Simulation summary

DFT (r2SCAN) predicts that Na2BrF8 [C2/m] has a volume of 14.0 A^3/atom.
r2SCAN+SOC gives LaNbO4 [I41/a] a volume of 14.2 A^3/atom. As measured, LaNbO4 (C2/c) has a volume of 13.95 Å³/atom (diffraction).